* Rb2Pd3S4 (Fddd), (010) surface, 5.4 Å film: HSE03 surface ionization potential (IP) 3.78 eV
* hexagonal FeGe (P6/mmm), -3% biaxial strain in the (10-10) plane: PBEsol (remark: without LO-TO splitting) highest-frequency Γ mode without LO–TO splitting 363 cm-1 [experiment: unstrained FeGe (cubic B20, P213): highest zone-centre phonon = 290 cm⁻¹ (single crystal, far-infrared reflectivity)]
* orthorhombic indium vanadate, In(i) defect: HSE06 E(3+/2+) - E_VBM 2.20 eV, E_CBM - E(3+/2+) 2.51 eV, E(2+/-) - E_VBM 3.39 eV, E_CBM - E(2+/-) 1.32 eV
* CsCuS (Pnma): r2SCAN+rVV10 magnetization M 0.00 μB/atom
* ZrTeS4 (C2/m), isolated sheet, 5 layers: HSE06+D3 surface ionization potential (IP) 6.15 eV
* KLuTe2 (P63/mmc): r2SCAN shifted to the HSE06 gap + SOC calculated absorption onset relative to the band gap 1.05 eV, absorption threshold for vertical transitions at α = 10 μm⁻¹ 2.92 eV, 589 nm absorption coefficient due to k-conserving transitions 0.00 per μm, photovoltaic efficiency limit of a 0.5 μm film from direct optical transitions 4.5 %
* HfAuAl2 (P4/mmm): r2SCAN real part of the relative permittivity at 633 nm 1.2, Im(ε) at 633 nm 19
* Mg3PdAu2Ga3 (P-62m): r2SCAN calculated energy band gap 0.00 eV